compound & symmetry & case & theory & remark & result & experimental value \\
\hline
Ge$_{2}$MnSe$_{4}$ & R-3m & - & PBEsol+DMFT & - & largest lasting moment of a d shell in the paramagnet 3.874 μB; largest instantaneous moment of a d shell 4.004 μB & - \\
SbTe & P-3m1 & hole transport & r2SCAN + spin-orbit coupling & The undoped crystal's own electrons and holes change the coefficient by 10 μV/K or more up to 10¹⁹ per cm³ at 300 K, up to 10²⁰ at 600 K and up to 10²⁰ at 900 K, and the second set's often at heavier doping and lower temperature too. Those values hang on the overlap, and on giving electrons and holes the same relaxation time. r2SCAN can close a real gap. HSE06 gives these bands no gap & Seebeck coefficient at 300 K (doping 1e+18 per cm³) 72 μV/K; Seebeck coefficient at 300 K (doping 1e+19 per cm³) 76 μV/K; Seebeck coefficient at 300 K (doping 1e+20 per cm³) 58 μV/K & - \\
ordered MgS$_{0.2}$Te$_{0.8}$ & R3m & - & PET-OMat-S (machine-learned potential) & - & shear modulus (Hill average) 12.19 GPa; Young's modulus (Hill average) 32.85 GPa; elastic constant C11 54.49 GPa; elastic constant C12 27.51 GPa; elastic constant C13 23.68 GPa; elastic constant C33 64.33 GPa & - \\
Sr2NiSbO6 & C2/m & - & r2SCAN+U & - & net moment 0.10 μB per atom & - \\
cobalt monosilicide & Immm & with the lattice vectors of RuSi & DFT (r2SCAN) & doubtful: differences from other cells or methods may come from unequal k-meshes, smearings or other settings; without LO-TO splitting & top optical phonon 445 cm⁻¹ & unstrained CoSi (B20 cubic, P213): highest zone-centre phonon 423.4 cm⁻¹ (single crystal, 40 K, inelastic neutron scattering) \\
Ti2NiPt & Pmmn & - & DFT (r2SCAN) & - & mean interband ε2 from 800 to 2500 nm 46 & - \\
YAgS$_{2}$ & Pnma & - & DFT (r2SCAN) & - & mean Bader charge (Ag) 0.39 e; mean Bader charge (Y) 2.06 e; mean Bader charge (S) -1.23 e & - \\
MgZn4Ga2 & P-1 & - & DFT (r2SCAN) & - & nearest neighbours (Zn–Zn) 2.55 Å; nearest neighbours (Zn–Ga) 2.56 Å; nearest neighbours (Mg–Ga) 2.69 Å & - \\